Q: What does r2SCAN meta-GGA give for Ni2Pd3Au [P4/mmm]?
A: The site-resolved magnetic moment (Ni) is 1.02 μ_B.

Q: What does EV93 give for AlGaPAs [Pmm2, orthorhombic] (under 3 GPa)?
A: The computed VBM–CBM gap is 1.64 eV.

Q: What does r2SCAN meta-GGA give for Ga<sub>8</sub>Au<sub>3</sub>Ca<sub>3</sub> [C2/m, monoclinic]?
A: The CIELAB lightness L* is 83, the CIELAB a* is 2, the b* is 2 and the C*<sub>ab</sub> is 3.

Q: What does r2SCAN meta-GGA give for K2EuNb6F18 [R-3]?
A: The V<sub>zz</sub>(K) is 0.92 ×10²¹ V/m², the (V<sub>xx</sub> − V<sub>yy</sub>)/V<sub>zz</sub> at the K site is 0.00, the unsigned quadrupole coupling constant (QCC) of K is 1.34 MHz, the frequency of the uppermost K NQR line is 0.668 MHz, the V<sub>zz</sub>(Eu) is -0.94 ×10²¹ V/m² and the (V<sub>xx</sub> − V<sub>yy</sub>)/V<sub>zz</sub> at the Eu site is 0.00.

Q: What does r²SCAN shifted to the HSE06 gap give for In<sub>4</sub>CaSrO<sub>8</sub> [R3m, rhombohedral]?
A: The computed absorption edge offset above E<sub>g</sub> is 0.38 eV, the direct absorption onset at α = 10 μm⁻¹ is 3.70 eV, the absorption coefficient at 589 nm from direct transitions is 0.00 per μm and the ideal solar cell efficiency for a 0.5 μm thick absorber with direct absorption only is 9.6 %.

Q: What does r2SCAN meta-GGA give for Zn<sub>3</sub>Ni<sub>2</sub>Ca [P6/mmm, hexagonal]?
A: The shear modulus μ is 40 GPa and the elastic modulus (E) is 105 GPa.

Q: What does r²SCAN+rVV10 give for the alpha-PbO2-type germanium dioxide (021) surface (remark: about 0.6 eV less on a face of like energy)?
A: The surface ionisation energy I at the semilocal level is 8.80 eV and the surface semilocal EA is 5.91 eV.

Q: What does r2SCAN meta-GGA give for Pd<sub>9</sub>Hf<sub>2</sub>Ca [P4/mmm, tetragonal]?
A: The elastic constant C<sub>11</sub> is 230 GPa, the elastic constant C<sub>12</sub> is 123 GPa, the elastic constant C<sub>13</sub> is 116 GPa, the elastic constant C<sub>33</sub> is 221 GPa, the elastic constant C<sub>44</sub> is 82.5 GPa and the elastic constant C<sub>66</sub> is 94.0 GPa.

Q: What does r2SCAN meta-GGA give for ScGa5Al [P4/mmm]?
A: The ρλ along the worst axis is 11.1 ×10⁻¹⁶ Ω m².

Task: estimate the DD-RSH-CAM result for Ca on the Zr site in lakargiite (calcium zirconate) (remark: further charges may be stable).
Answer: (+4/+3) charge transition level above the VBM 1.14 eV, (+4/+3) charge transition level below the CBM 5.88 eV, (+3/+2) charge transition level above the VBM 1.77 eV, (+3/+2) charge transition level below the CBM 5.25 eV, (+2/-1) charge transition level above the VBM 1.98 eV and (+2/-1) charge transition level below the CBM 5.04 eV

Q: What does r2SCAN meta-GGA give for SnAgPd<sub>4</sub> [C2/m, monoclinic]?
A: The Pd–Sn nearest-neighbor distance is 2.78 Å, the Pd–Ag nearest-neighbor distance is 2.81 Å and the nearest-neighbour Pd–Pd distance is 2.81 Å.

Q: What does r²SCAN with HSE06 band edges give for MnPt/a-Al<sub>2</sub>O<sub>3</sub> (remark: a learned potential made the glass; doubtful)?
A: The p-type Schottky barrier height is 3.54 eV.

Q: What does r²SCAN with spin–orbit coupling give for chromium dinitride [P-6m2, hexagonal] (remark: The undoped crystal's own electrons and holes change the coefficient by 10 μV/K or more up to 10¹⁸ per cm³ at 600 K and up to 10¹⁹ at 900 K, and the second set's often at heavier doping and lower temperature too. Those values hang on the gap, and on giving electrons and holes the same relaxation time. r2SCAN usually makes a gap too narrow. HSE06 gives these bands a gap of 0.47 eV)?
A: The intrinsic thermopower at 300 K with a scattering rate proportional to the density of states is 747 μV/K, the intrinsic thermopower at 600 K with a scattering rate proportional to the density of states is 395 μV/K and the intrinsic thermopower at 900 K with a scattering rate proportional to the density of states is 291 μV/K.

Task: estimate the r²SCAN+rVV10 result for Gd<sub>2</sub>GeI<sub>2</sub> [P-3m1, trigonal].
Answer: per-axis rms displacement of Gd atoms from equilibrium at 298 K 0.094 Å, per-axis rms displacement of Ge atoms from equilibrium at 298 K 0.091 Å and per-axis rms displacement of I atoms from equilibrium at 298 K 0.114 Å

Task: estimate the r2SCAN meta-GGA result for chromium nitride [I4/m, tetragonal].
Answer: elastic constant C<sub>11</sub> 162 GPa, elastic constant C<sub>12</sub> 70.6 GPa, elastic constant C<sub>13</sub> 54.5 GPa, elastic constant C<sub>33</sub> 120 GPa, elastic constant C<sub>44</sub> 54.0 GPa and elastic constant C<sub>66</sub> 10.3 GPa

Task: estimate the r2SCAN meta-GGA result for AuGaSn [Cmc21].
Answer: average volume per atom 21.2 A^3/atom

Q: What does r²SCAN+rVV10 give for NH3 [P213]?
A: The computed VBM–CBM gap is 5.06 eV.

Task: estimate the r2SCAN meta-GGA result for VNbKCsN<sub>4</sub> [Pmm2, orthorhombic] (2/2 superlattice).
Answer: average volume per atom 19.6 A^3/atom

Task: estimate the r2SCAN meta-GGA result for Ni2B [I4/mcm].
Answer: dω/dP of the highest-frequency phonon 3.5 cm-1/GPa, mode Grüneisen parameter of the highest-frequency phonon 1.96, minimum Grüneisen coefficient of vibrational modes with wavenumbers of at least 50 cm-1 1.45 and bulk modulus of elasticity 276 GPa
Experiment gives Ni2B (I4/mcm) a bulk modulus of 236.8 GPa (powder, high-pressure X-ray diffraction).

Q: What does r2SCAN meta-GGA give for La<sub>2</sub>OC<sub>2</sub>N<sub>4</sub> [C2/c, monoclinic] (evaluated at temperature T = 600 K)?
A: The lattice thermal conductivity κ<sub>L</sub> of an individual 100 nm crystallite along the a axis is 1.6 W m⁻¹ K⁻¹, the phonon thermal conductivity in the b direction inside one 100 nm grain is 1.6 W m⁻¹ K⁻¹ and the c-axis lattice thermal conductivity of a single 100 nm grain is 1.6 W m⁻¹ K⁻¹.

Task: estimate the DFT-LDA result for the N interstitial in Zr<sub>2</sub>Hf<sub>2</sub>O [P4/mmm, tetragonal].
Answer: E<sub>bind</sub> (single N interstitial) 4.02 eV, ΔV<sub>rel</sub>(N_i) 2.1 Å³ and change in total cell magnetisation on addition of one nitrogen atom 0.00 μ_B

Q: What does rMS-RPBEl give for PbAs2O6 [P-31m] (on the lattice of PbV2O6)?
A: The electron effective mass m* is 0.36 m0.

Task: estimate the r2SCAN meta-GGA result for the (010) surface of RbSbO2 [C2/c] (ending in Rb over Sb).
Answer: specific surface energy 0.16 J/m^2

Q: What does r2SCAN meta-GGA give for RhScSr<sub>3</sub>O<sub>6</sub> [R-3c, rhombohedral]?
A: The average partial charge on strontium by Bader partitioning is 1.58 e, the average partial charge on scandium by Bader partitioning is 2.00 e, the average partial charge on rhodium by Bader partitioning is 1.20 e and the average partial charge on oxygen by Bader partitioning is -1.32 e.

Q: What does r2SCAN meta-GGA give for TiSrN<sub>2</sub> [P4/nmm, tetragonal]?
A: The rms vibrational amplitude of strontium in the c direction at 298 K is 0.079 Å, the r.m.s. amplitude of thermal vibration of Sr transverse to the c-axis at T = 298 K is 0.083 Å, the rms vibrational amplitude of titanium in the c direction at 298 K is 0.059 Å, the r.m.s. amplitude of thermal vibration of Ti transverse to the c-axis at T = 298 K is 0.059 Å, the rms vibrational amplitude of nitrogen in the c direction at 298 K is 0.089 Å and the r.m.s. amplitude of thermal vibration of N transverse to the c-axis at T = 298 K is 0.079 Å.

Q: What does PBEsol+DMFT give for Cu<sub>5</sub>MgS<sub>5</sub>Se [P3m1, trigonal]?
A: The long-time d-shell moment in the paramagnet (maximum over sites) is 0.035 μ_B, the largest instantaneous d-electron local moment is 0.563 μ_B and the mass enhancement factor is 1.036.

Task: estimate the r²SCAN with spin–orbit coupling result for hole carriers in PdNaPS<sub>4</sub> [I4/mcm, tetragonal] (remark: The undoped crystal's own electrons and holes change the coefficient by 10 μV/K or more up to 10¹⁸ per cm³ at 900 K, and the second set's often at heavier doping and lower temperature too. Those values hang on the gap, and on giving electrons and holes the same relaxation time. r2SCAN usually makes a gap too narrow. HSE06 gives these bands a gap of 2.25 eV).
Answer: maximum PF/τ at 300 K 5.4 ×10¹⁰ W/(m K² s), maximum PF/τ at 600 K 16 ×10¹⁰ W/(m K² s) and maximum PF/τ at 900 K 23 ×10¹⁰ W/(m K² s)

Q: What does r2SCAN meta-GGA give for Cu<sub>2</sub>Pd<sub>5</sub>Mg [I4/mmm, tetragonal]?
A: The Mg–Pd nearest-neighbor distance is 2.68 Å, the Pd–Cu nearest-neighbor distance is 2.68 Å and the nearest-neighbour Pd–Pd distance is 2.68 Å.

Task: estimate the r2SCAN meta-GGA result for the (001) surface of Li13Cr3Mn2Si10HF10 [P4mm] (remark: perhaps lowered by a distortion).
Answer: specific surface energy 1.18 J/m^2

Q: What does HSE06 hybrid DFT give for Be2 H8 La1 Na1 [P3̄]?
A: The computed VBM–CBM gap is 4.47 eV.

Q: What does r2SCAN meta-GGA give for LaYPt [P4/nmm]?
A: The (V<sub>xx</sub> − V<sub>yy</sub>)/V<sub>zz</sub> at the La site is 0.00, the V<sub>zz</sub>(Y) is 1.85 ×10²¹ V/m² and the (V<sub>xx</sub> − V<sub>yy</sub>)/V<sub>zz</sub> at the Y site is 0.00.

Q: What does r²SCAN+rVV10 give for RbMgP [P4/nmm] (at 300 K)?
A: The lattice thermal conductivity is 4.0 W m⁻¹ K⁻¹, the lattice thermal conductivity κ<sub>l</sub> in the absence of isotopic disorder is 4.1 W m⁻¹ K⁻¹, the lattice thermal conductivity including grain-boundary scattering (100 nm grains) is 2.8 W m⁻¹ K⁻¹, the lattice contribution to the thermal diffusivity is 2.8 mm²/s, the volumetric specific heat at constant volume is 1.46 MJ/(m³ K) and the heat-capacity-weighted mean anharmonic linewidth relative to frequency (%) is 1.7.